DFT results

YAgSe2 [I41/amd] was studied in hybrid DFT (HSE06), where its volume equals 25 Å³/atom.
Within MACE-MPA-0 (machine-learned potential), IrAgCu2 [P4/mmm] is found to have an elastic constant C11 of 279.1 GPa, an elastic constant C12 of 46.47 GPa, an elastic constant C13 of 152.1 GPa, an elastic constant C33 of 251.7 GPa and an elastic constant C44 of 87.43 GPa.
Within PET-OMAD-S+D3(BJ) (machine-learned potential), a 2D sheet of As2Se3 [C2/m] (N = 2 layers) is found to have a cleavage energy of 0.8 J/m2.
Within PBE+D3(BJ), a 2D sheet of TiSnS4 [P2/m] (number of layers: 1) (remark: doubtful: the gap is so narrow that the bands may be crossed or inverted) is found to have a calculated smallest direct gap of 0.720 eV.
Na4NiO4 [P42/nmc] was studied in DFT (r2SCAN), where its volume equals 16 Å³/atom.
Within rev-vdW-DF2, a 2D sheet of MoReS4 [Pmmn] (N = 2 layers) is found to have a cleavage energy of 0.5 J/m2.
Within DFT (r2SCAN), CaMnGe [P-62m] (remark: the magnetic order is undecided) is found to have a largest atomic moment of 4.20 μB, a magnetisation of 0.00 T, a size of the spin polarisation at Fermi level of 0.0 % and a lead of parallel spins over the best other order of -152 meV per magnetic atom. Experiment gives CaMnGe (P4/nmm) an ordered moment of 3.34 μB (powder, for Mn, neutron diffraction).
LuTaN [P4/nmm] (spin-unpolarized) was studied in DFT (r2SCAN), where its density equals 13.64 g/cm³, its cohesive energy equals 7.03 eV/atom and its states at Fermi level equals 0.37 per eV per atom.